Zr₃Fe₈Cu [R3m] by r2SCAN => average QTAIM atomic volume of Zr 14.1 Å3, average QTAIM atomic volume of Fe 14.2 Å3, average QTAIM atomic volume of Cu 14.9 Å3
BaZnH₄ [I4₁/amd] by r2SCAN shifted to the HSE06 gap => optical absorption edge at 1 μm⁻¹ (direct transitions only) 4.00 eV, calculated blueshift of the absorption onset from the bandgap 1.07 eV, optical absorption edge at 10 μm⁻¹ (direct transitions only) 4.40 eV, absorption coefficient at 589 nm from direct transitions 0.00 per μm, photovoltaic efficiency limit of a 0.5 μm film from direct optical transitions 0.3 %
Y₃PdPt₈ [R3m] by r2SCAN => quadrupole asymmetry parameter for palladium 0.00
LiInSnO4 [Imma] by r2SCAN => ΔH_f -1.92 eV per atom
Ca₈Mg₂NiPt [P-4m2] by r2SCAN => energy width of the hyperbolic regime 0.00 eV, C* (CIE L*C*h) 7, lightness index L* 87, redness (a*) -2, colour coordinate b* 7, plasma energy (minimum over polarisation directions) 2.30 eV
Sc₀.₇₃₃Ca₀.₂₆₇Ge [Cmcm], random-alloy phase by r2SCAN => ΔH_f -0.80 eV per atom
BaWO₃(SeO₃) [P2₁/c] by r2SCAN => Se–O nearest-neighbor distance 1.70 angstrom, W–O nearest-neighbor distance 1.77 angstrom, Ba–O nearest-neighbor distance 2.74 angstrom
Bi₆HfO₈(PO₄)₂ [C2] by r2SCAN + SOC => hole-band spin splitting 0.00 meV, conduction-band spin splitting 28 meV, SOC-induced spin-splitting parameter α (conduction band) 0.38 eV Å
Ag2F5 [P-1], Ag 3d core level, reference: silver, in space group 225 by r2SCAN => initial-state core-level shift -1.10 eV
Ir₃Zn₂ [R-3m] by r2SCAN => colour parameter L* 83, a* 0.00, yellowness (b*) 0.00, C* 0.00
Se₀.₄₄Sb₀.₂₄Ge₀.₁₇Si₀.₁₅ glass by HSE06 (remark: a learned potential made the glass) => calculated band gap excluding tail states 1.797 eV
NiSn3 [P63/m], (0001) surface, 5.9 Å film by TM => work function 4.40 eV
half-Heusler TiPdSn, electrons as charge carriers by r2SCAN + SOC (remark: The undoped crystal's own electrons and holes change the coefficient by 10 μV/K or more up to 10¹⁹ per cm³ at 600 K and up to 10²⁰ at 900 K, and the second set's often at heavier doping and lower temperature too. Those values hang on the gap, and on giving electrons and holes the same relaxation time. HSE06 gives these bands a gap of 0.71 eV) => maximum S²σ/τ at 300 K 13 ×10¹⁰ W/(m K² s), maximum S²σ/τ at 600 K 38 ×10¹⁰ W/(m K² s), maximum S²σ/τ at 900 K 64 ×10¹⁰ W/(m K² s)
MnFeGe₂ [Cmmm] by BEEF-vdW => magnetic moment 0.17 μ_B/atom
TiV5Au2 [P-4m2] by r2SCAN => ⟨q_Bader⟩(Ti) 1.16 e, ⟨q_Bader⟩(V) 0.61 e, ⟨q_Bader⟩(Au) -2.11 e
Cs₂SrClI₃ [Immm] by mBJ => electron effective mass m* 0.92 m0
CuSnS₃ [R-3] by rVV10 => lowest q = 0 optical phonon frequency ν_opt (minus sign if imaginary) 54.06 cm⁻¹
PdHfF₆ [R-3] by r2SCAN => energy separation to the next valence band of the same spin 0.01 eV
Co₃PtSe₈ [C2/m] by r2SCAN+rVV10 => plasma energy ħω_p 3.74 eV, √⟨v_F²⟩ 4.44 ×10⁵ m/s, ρ_0λ product 16.8 ×10⁻¹⁶ Ω m², smallest principal plasma frequency 2.90 eV, maximum plasma frequency 4.15 eV, product of bulk resistivity and mean free path (ρ_0λ) along the optimal axis 14.0 ×10⁻¹⁶ Ω m²
ZrCo₃ [Pm-3m] by SevenNet-l3i5 (machine-learned potential) => v_L (polycrystal) 5.302 km/s, speed of sound (shear waves, polycrystal) 2.248 km/s, θ_D^el 320.0 K
HfNi₂As [P6₃/mmc] by r2SCAN => Fermi-level DOS including spin-orbit effects 0.68 per eV per atom
sinoite (Si₂N₂O), missing nitrogen atom (VN) by HSE06 (remark: v_N can rearrange into a lower defect; shallow levels aren't counted) => lowest stable net charge -2 e
CsSrMnBr₅ [C2/c] by HSE06 => magnitude of the largest Mn magnetic moment within atomic spheres 4.45 μB
ZnIn₂Se₃S [P1] by r2SCAN+rVV10 => distance to the convex hull 10 meV per atom, cohesive energy of the solid 3.35 eV per atom, density ρ 5.14 g/cm³
HgCdTe₂ [I-42d], p-type conduction by r2SCAN + SOC (remark: The undoped crystal's own electrons and holes change the coefficient by 10 μV/K or more up to 10¹⁸ per cm³ at 300 K, up to 10¹⁹ at 600 K and up to 10¹⁹ at 900 K, and the second set's often at heavier doping and lower temperature too. Those values, of which some even have their sign reversed, hang on the gap, and on giving electrons and holes the same relaxation time. r2SCAN usually makes a gap too narrow. HSE06 gives these bands a gap of 0.48 eV) => S (900 K, doping 1e+18 cm⁻³) -72 μV/K, S (900 K, doping 1e+19 cm⁻³) 102 μV/K, S (900 K, doping 1e+20 cm⁻³) 210 μV/K, S (900 K, doping 1e+21 cm⁻³) 86 μV/K
wurtzite LiI by HSE06 => high-frequency dielectric constant 3.06, optical index n 1.75, birefringence Δn 0.009, optical reflectivity at photon energies below E_g 0.074, electronic contribution to the polarizability 6.24 Å³ per formula unit; vs expt.: LiI (Fm-3m): refractive index = 1.96 (at 470 nm, Eu-activated); LiI (phase not stated): electronic permittivity = 3.8 (square of refractive index)
RbAu(SO4)2 [P-1], holes by HSE06 + SOC => S (900 K, doping 1e+18 cm⁻³) 773 μV/K, S (900 K, doping 1e+19 cm⁻³) 575 μV/K, S (900 K, doping 1e+20 cm⁻³) 377 μV/K, S (900 K, doping 1e+21 cm⁻³) 182 μV/K
rock-salt ZrC [Fm-3m] by PBEsol => volume per atom 12.7 A^3/atom; vs expt.: volume = 12.98 Å³/atom (298 K, diffraction)
Ca₂NH [Fd-3m], p-type conduction by r2SCAN + SOC (remark: The holes are so heavy that they may hop rather than move in bands, which the calculation assumes) => maximum S²σ/τ at 300 K 14 ×10¹⁰ W/(m K² s), maximum S²σ/τ at 600 K 19 ×10¹⁰ W/(m K² s), maximum S²σ/τ at 900 K 20 ×10¹⁰ W/(m K² s)
TiFeCoGe [F-43m], double counting: fixed, bands: pbesol, kelvin: 600 by PBEsol+DMFT at 600 K with a fixed double counting, paramagnetic => DMFT gap in the paramagnetic phase 0.0 eV, ratio of the DMFT effective mass to the band mass 1.96, Sommerfeld coefficient γ per formula unit from DMFT 29.0 mJ/(mol K²), DMFT long-time local moment along one axis in the paramagnetic state, maximum over sites 0.65 μB, largest DMFT instantaneous on-site magnetic moment (z component) 1.76 μB
Sc₂CrAgC [P4/mmm] by r2SCAN => interband ε_2 at 3 eV 9.0, interband ε_2 at 5 eV 6.7
TiPtPd₂ [Cmcm] by EAM (force field) => bulk modulus K 185 GPa